DFT results

We ran r2SCAN + SOC on BiInWO6 (space group No. 163) and found that its thermopower S (undoped, c direction, 900 K) is 176 uV/K.
We ran WC on Pb2SiO4 (space group Pnma) (at 7.5 GPa) and found that its calculated direct gap Eg,dir is 2.995 eV.
When Ca3Mg3In8 (space group No. 71) is calculated with r²SCAN, the resistivity–mean free path product along the worst axis is 30.2 ×10⁻¹⁶ Ω m².
We ran r²SCAN on YCuSi (space group No. 187) and found that its average net Bader charge per Y atom is 1.76 e, its average net Bader charge per Cu atom is -0.85 e and its average net Bader charge per Si atom is -0.91 e.
We ran r2SCAN and PBEsol+U on MnSc2S4 (space group Fd-3m) and found that its frequency ω of the strongest infrared-active mode is 232 1/cm, its highest infrared intensity among the vibrational modes is 3050 km/mol, its total intensity of the IR-active modes is 4399 km/mol and its ωLO,max is 389 1/cm.
When Ni2PtAl3 (space group No. 65) is calculated with optB86b-vdW, the E_form is -0.75 eV/atom.
We ran r²SCAN on RbAg3Se2 (space group No. 12) and found that its compression modulus is 33 GPa.
When perovskite BaZrS3 is calculated with r2SCAN+rVV10 shifted to the HSE06 gap, the zero-frequency electronic refractive index is 2.80, the ε∞ is 7.83, the refractive index n (λ = 589 nm) is 3.52, the optical birefringence (λ → ∞) is 0.012, the birefringence Δn at 589 nm is 0.049 and the direct absorption onset at α = 1 μm⁻¹ is 1.89 eV.
We ran r2SCAN+rVV10 on C24H28Co2 (space group P-1) and found that its effective mass of electrons is 10.00 m_0.
We ran HSE06 + SOC on n-type carriers in anti-CdI2-type Ta2C and found that its Seebeck coefficient at 600 K and a carrier concentration of 1e+18 cm⁻³ is -60 uV/K, its Seebeck coefficient at 600 K and a carrier concentration of 1e+19 cm⁻³ is -60 uV/K, its Seebeck coefficient at 600 K and a carrier concentration of 1e+20 cm⁻³ is -59 uV/K and its Seebeck coefficient at 600 K and a carrier concentration of 1e+21 cm⁻³ is -52 uV/K.
We ran r2SCAN+U and HSE06 on NiIrSbO6 (space group P42nm) and found that its frequency ω of the strongest infrared-active mode is 508 1/cm, its highest infrared intensity among the vibrational modes is 2537 km/mol, its total intensity of the IR-active modes is 9113 km/mol and its ωLO,max is 782 1/cm.
We ran HSE06 + SOC on p-type carriers in Hf3Ir5B2 (space group No. 127) and found that its Seebeck coefficient at 600 K and a carrier concentration of 1e+18 cm⁻³ is 0 uV/K, its Seebeck coefficient at 600 K and a carrier concentration of 1e+19 cm⁻³ is 0 uV/K, its Seebeck coefficient at 600 K and a carrier concentration of 1e+20 cm⁻³ is -1 uV/K and its Seebeck coefficient at 600 K and a carrier concentration of 1e+21 cm⁻³ is -2 uV/K.
We ran PBEsol+D3(BJ) on PbO (space group No. 44) and found that its calculated direct gap Eg,dir is 1.542 eV. Experimentally, PbO (P4/nmm) has a smallest direct gap of 2.84 eV (300 K, optical absorption).
We ran r²SCAN on CaSc2In3 (space group No. 123) and found that its C_abs/V of a small sphere in water (400–700 nm) is 17 μm²/μm³ and its C_abs/V of a small sphere in water (700–1350 nm) is 5.0 μm²/μm³.
When I incorporated on the Te sublattice (I_Te) in Nb3Sb2Te5 (space group No. 217) (Wyckoff position 12d at (0.25, 0.5, 0), chemical potential limit that minimizes the defect formation energy) is calculated with r2SCAN with HSE06 band edges, the formation energy with the Fermi level at midgap is 1.41 eV.
We ran r²SCAN on SrCu2In3 (space group No. 191) and found that its spectral reflectance R(λ) at 450 nm is 60 %, its spectral reflectance R(λ) at 550 nm is 65 %, its spectral reflectance R(λ) at 633 nm is 65 % and its spectral reflectance R(λ) at 650 nm is 66 %.